Calculated properties

Crystal, Symmetry, Case, Method, Result, measured
KNaLaTaO5, P4/nmm, "point defect Mo(Ta), 1-in-4 replacement", HSE, lattice constant a 5.796 Å; lattice constant c 8.295 Å; mean distance from the doped site to its 5 nearest neighbours 1.909 Å; change in volume per atom -0.454 %, -
InNbO4, P2/c, -, HSE, lattice constant a 4.843 Å; lattice constant b 5.791 Å; lattice constant c 5.140 Å; density 6.261 g/cm³; mean distance to the nearest neighbour 1.946 Å; β of the conventional cell 91.11 °, "a = 4.843, b = 5.771, c = 5.149 Å (powder X-ray diffraction at ambient conditions, on the paper's own axes)"
Hf5C4O, R-3m, -, r²SCAN, lattice constant a 3.281 Å; lattice constant c 39.94 Å; density 12.79 g/cm³; mean distance to the nearest neighbour 2.271 Å, -
AlB3P2Sb2, Cmm2, at 6 GPa, r²SCAN, lattice constant a 7.024 Å; lattice constant b 7.214 Å; lattice constant c 5.107 Å; density 4.683 g/cm³; mean distance to the nearest neighbour 2.112 Å; shortest distance from P to its first shell of neighbours 2.013 Å, -
C14 YOs2, -, -, GGA-PBEsol, lattice constant a 5.260 Å; lattice constant c 8.784 Å, "a = 5.307, c = 8.786 Å (MgZn2 type (C14))"
SnFBr, C2/m, under an applied pressure of 6 GPa, rVV10, lattice constant a 5.721 Å; lattice constant b 5.721 Å; lattice constant c 7.325 Å; density 6.028 g/cm³; change in volume -11.80 %, -
MgCrP2O7, C2, "point defect As(P), 25% As-doped", HSE, lattice constant a 6.704 Å; lattice constant b 8.388 Å; lattice constant c 4.620 Å; mean distance from the doped site to its 4 nearest neighbours 1.679 Å; change in volume per atom 2.662 %, -
ZrTiMoCu, F-43m, "Ta substituting for Ti, 1 in 8", r²SCAN, lattice constant a 6.413 Å; mean distance from the doped site to its 8 nearest neighbours 2.775 Å; change in volume per atom 0.397 %, -
V2Ir3Al, P4/mmm, -, r²SCAN, lattice constant a 2.802 Å; lattice constant c 10.39 Å; density 14.36 g/cm³; mean distance to the nearest neighbour 2.618 Å; mean distance from Al to its 12 nearest neighbours 2.661 Å, -
IrSe2, Pnma, -, GGA-PBEsol, lattice constant a 20.914 Å; lattice constant b 3.760 Å, "a = 20.94, b = 3.74, c = 5.93 Å (diffraction, on the paper's own axes)"
VSn2PtSe8, P-3m1, -, r2SCAN+rVV10, lattice constant a 3.736 Å; lattice constant c 23.56 Å; density 6.502 g/cm³; mean distance to the nearest neighbour 2.616 Å, -
CuMn2Sn2, Pmma, -, r²SCAN, lattice constant a 5.402 Å; lattice constant b 4.328 Å; lattice constant c 7.592 Å, -
ordered In0.5Ga0.5P0.25As0.75, P3m1, -, r²SCAN, lattice constant a 4.111 Å; lattice constant c 13.62 Å, -
C16H10ZnN4O2, P-1, under an applied pressure of 2 GPa, HSE06+D3, lattice constant a 3.619 Å; lattice constant b 8.296 Å; lattice constant c 10.28 Å; density 1.977 g/cm³; mean distance to the nearest neighbour 1.195 Å; shortest distance from O to its first shell of neighbours 1.285 Å, -
Au2In2BiSb, P-4m2, -, r²SCAN, lattice constant a 4.780 Å; lattice constant c 6.770 Å, -
La2Pd3AuP4, C222, "point defect Se(P) (site 2 of 3), 1-in-12 replacement", r²SCAN, lattice constant a 6.248 Å; lattice constant b 6.245 Å; lattice constant c 9.571 Å; mean distance from the doped site to its 4 nearest neighbours 2.548 Å; change in volume per atom 1.260 %, -
Pd2AuAgSn4, P-3m1, +0.5% [0001] uniaxial strain, r²SCAN, lattice constant a 4.175 Å; lattice constant c 11.37 Å; density 9.602 g/cm³; mean distance to the nearest neighbour 2.765 Å; shortest distance from Sn to its first shell of neighbours 2.730 Å; longest distance from Sn to its first shell of neighbours 2.870 Å, -
K2CuO2, I4/mmm, -, r²SCAN, lattice constant a 3.887 Å; lattice constant c 12.94 Å; density 2.952 g/cm³; mean distance to the nearest neighbour 2.114 Å; shortest distance between two atoms 1.721 Å, -
defect chalcopyrite ZnGa2Se4, I-4, -, optB88-vdW, lattice constant a 5.589 Å; lattice constant c 11.027 Å, "a = 5.496, c = 10.99 Å (defect chalcopyrite, 298 K, structure assignment uncertain)"
BaHgSe2, Pmc2_1, -, r2SCAN0, lattice constant a 4.389 Å; lattice constant b 15.014 Å; lattice constant c 7.673 Å, "a = 4.358, b = 14.881, c = 7.59 Å (153 K, diffraction, on the paper's own axes)"
InGaSSe2, Cc, -1.5% biaxial strain parallel to (010), r²SCAN, lattice constant a 6.805 Å; lattice constant b 11.92 Å; lattice constant c 6.788 Å; density 4.801 g/cm³; mean distance to the nearest neighbour 2.342 Å; shortest distance from Ga to its first shell of neighbours 2.210 Å, -
Mn2FeCo5B4, Cm, -, GGA-PBEsol, lattice constant a 7.057 Å; lattice constant b 4.143 Å; lattice constant c 7.009 Å, -
Sc2TiZnN, P4/mmm, -1.5% [001] uniaxial strain, r²SCAN, lattice constant a 4.382 Å; lattice constant c 4.079 Å; density 4.605 g/cm³; mean distance to the nearest neighbour 2.291 Å; shortest distance from Ti to its first shell of neighbours 2.039 Å; longest distance from Ti to its first shell of neighbours 2.039 Å, -
GeTe, P4/m, "Au substituting for Ge (5-fold site), 1 in 16", r²SCAN, lattice constant a 11.43 Å; lattice constant c 3.984 Å; mean distance from the doped site to its 5 nearest neighbours 3.093 Å; change in volume per atom -0.132 %, -